At the r2SCAN level, monoclinic intermetallic Ca₈CuIn₂ (space group C2/m, monoclinic) shows a zz component of the Cu electric-field-gradient tensor in its principal axis system of -0.72 ×10²¹ V/m², a copper electric field gradient (EFG) asymmetry parameter of 0.63, a magnitude of CQ(Cu) of 3.81 MHz, a highest Cu NQR frequency of 2.03 MHz, a zz component of the In electric-field-gradient tensor in its principal axis system of -8.17 ×10²¹ V/m² and an indium electric field gradient (EFG) asymmetry parameter of 0.40.
According to r2SCAN+rVV10, P3̄m1 magnesium chloride (0001) on top of P6₃mc cadmium selenide (101̄0) has a work of separation of 0.151 J/m^2, a shortest film–substrate distance of 3.44 Å and a potential step due to the interface dipole of -0.132 eV.
According to HSE06, the (101) surface of tetragonal Fr₂PoCl₄Br₂ (space group I4/mmm, tetragonal) (t_film = 12.4 Å) has a surface formation energy of 0.0 J/m^2.
At the HSE06 level, the complex formed by an In dopant on a Ga site and a Fe dopant on a Ga site (In_Ga–Fe_Ga) in monoclinic Ga₂O₃ shows a μ_spin(q = 0) of 5 μB and a μ_spin(q = -1) of 4 μB.
According to r2SCAN, monoclinic intermetallic Cr₂Pd₈Cu (space group C2/m, monoclinic) has a total magnetic moment per atom of 0.0 Bohr magnetons per atom.
At the r2SCAN+rVV10 with HSE06 band edges level, a Co dopant on a Mg site (Co_Mg) in tetragonal magnesium cadmium zinc selenide Mg₂CdZnSe₄ (space group I4̄2m, tetragonal) shows a zero-phonon line for electron capture in charge state +1 of 2.47 eV, a lattice relaxation energy for electron capture by the +1 charge state of 0.25 eV, a mean energy of the phonons coupled to electron capture by a center of charge +1 of 27 meV, a lower limit of the Huang-Rhys parameter for electron capture at q = +1 of 9.3, a classical NMP barrier (e⁻ capture, initial charge state +1) of 4.89 eV and a PL peak position for radiative electron capture by the +1 charge state of 2.22 eV.
At the r2SCAN level, monoclinic calcium copper nitride Ca₈CuN₂ (space group C2/m, monoclinic) (remark: metallic, and in good metals electrons carry most of the heat) shows a B/G ratio of 2.25, a longitudinal elastic wave velocity (vl) of 4.79 km/s, a shear sound velocity of 2.53 km/s, a mean acoustic wave velocity of 2.83 km/s, a Debye temperature of 277 K and an amorphous limit of the lattice thermal conductivity of 0.59 W m-1 K-1.
At the linear response in r2SCAN level, ZrTiN2 (space group R-3m) shows a λ of 0.823.
According to optB88-vdW, tetragonal intermetallic Pd₅Zn₄Al (space group P4/mmm, tetragonal) has a DOS near EF (about ±0.2 eV) of 0.336 states/eV per atom.
According to r2SCAN with HSE06 band edges, InAlAs₂(001) contacted by TiCu₂Al (remark: this method failed its lab check) has an n-type barrier height of 0.30 eV and a p-type barrier height of 1.06 eV.
When La2O3 (C-form, Ia-3) is measured, the optical gap is 5.6 eV (film, onset of strong absorption, UV absorption edge). According to PBEsol, hexagonal La₂O₃ (space group P3̄m1, trigonal) (+2% biaxial (112̄0) strain at constant perpendicular cell length) has a calculated lowest direct bandgap of 3.877 eV.
According to r2SCAN+rVV10, monoclinic barium telluride BaTe₆ (space group P2₁/m, monoclinic) has a DOS at the Fermi level of 0.27 per eV per atom.
According to r2SCAN, triclinic copper zinc tin oxide Cu₂ZnSnO₄ (space group P1̄, triclinic) (P1̄ atomic arrangement) has an electron band mass of 0.49 m_e.
According to HSE06, the (110) surface of tetragonal intermetallic CaYRh₂ (space group P4/mmm, tetragonal) (t_film = 4.8 Å) has a calculated bandgap energy of 0.0 eV.
At the r2SCAN+rVV10 shifted to the HSE06 gap level, triclinic C₈H₁₂N₂O₃ (space group P1̄, triclinic) shows a refractive index n (λ → ∞) of 1.75, an ε_inf of 3.06, an index of refraction at 589 nm of 1.80, a Δn (long-wavelength limit) of 0.374, a birefringence (λ = 589 nm) of 0.431 and an Abbe number of 19.
At the r2SCAN+rVV10 level, amorphous SiO₂-B₂O₃-ZnO (16.9 mol% ZnO and 12.4 mol% B₂O₃, balance SiO₂) (remark: a learned potential made the glass) shows a mass per unit volume of 2.519 g/cc, a Young's modulus of 56.641 GPa, a ⟨CN_cation⟩ of 3.776, a mean nearest-neighbour bond distance of 1.627 Å and a formation energy E_f of -2.703 eV atom⁻¹.
According to r2SCAN+U, MnFeSiO4 (space group Pnma) has an average atomic basin volume of manganese from Bader analysis of 10.4 Å3, an average atomic basin volume of iron from Bader analysis of 10.1 Å3, an average atomic basin volume of silicon from Bader analysis of 2.9 Å3 and an average atomic basin volume of oxygen from Bader analysis of 14.1 Å3.
According to r2SCAN, orthorhombic intermetallic Y₂NiZn (space group Amm2, orthorhombic) has a r2SCAN full-QHA average linear CTE at 300 K of 12.6 10⁻⁶/K and a percentage of the positive CTE contribution offset by negative-Grüneisen modes at 300 K (r2SCAN) of 0.00 %.
At the r2SCAN level, trigonal lanthanum scandium iridium oxide LaScIrO₆ (space group P3̄1c, trigonal) shows an electron occupation of the 5d subshell per lanthanum atom of 1.0, a La 5d-band center vs. VBM (occupied states) of -3.30 eV, an electron occupation of the 4f subshell per lanthanum atom of 0.2, a La 4f-band center vs. VBM (occupied states) of -2.20 eV, an electron occupation of the 3d subshell per scandium atom of 1.2 and a Sc 3d-band center vs. VBM (occupied states) of -3.20 eV.
At the HSE06 level, a Se dopant on a P site (Se_P) in tetragonal SrGe₂P₂ (space group P4₂mc, tetragonal) shows a (1+/0) defect level above the top of the valence band of 1.11 eV and a (1+/0) defect level below the bottom of the conduction band of 0.01 eV.
In experiments on LiH2PO2 (C2/m), the volume is 12.86 Å³/atom (293 K, diffraction). At the r2SCAN+rVV10 level, monoclinic LiH₂PO₂ (space group C2/m, monoclinic) shows a V/N of 12 Å³/atom.
According to r2SCAN+rVV10, Sr8AsN4 (space group C2/m) has a bulk modulus under hydrostatic loading of 34.1 GPa.
At the r2SCAN level, the (110) surface of tetragonal yttrium copper oxide YCu₂O₄ (space group I4₁/a, tetragonal) (O termination above Y) shows a work function φ of 5.0 eV.
According to r2SCAN+rVV10, monoclinic Na₄I₃Br (space group P2/c, monoclinic) has an energy above the hull (EAH) of 9 meV atom⁻¹, a cohesive energy of 2.84 eV atom⁻¹, a crystal density of 3.70 g/cc and a ΔEf with SOC of -1.533 eV atom⁻¹.